| Element | Electron affinity (kJ/mol) |
|---|---|
| phosphorus | 72 |
| molybdenum | 72 |
| bismuth | 91 |
| carbon | 122 |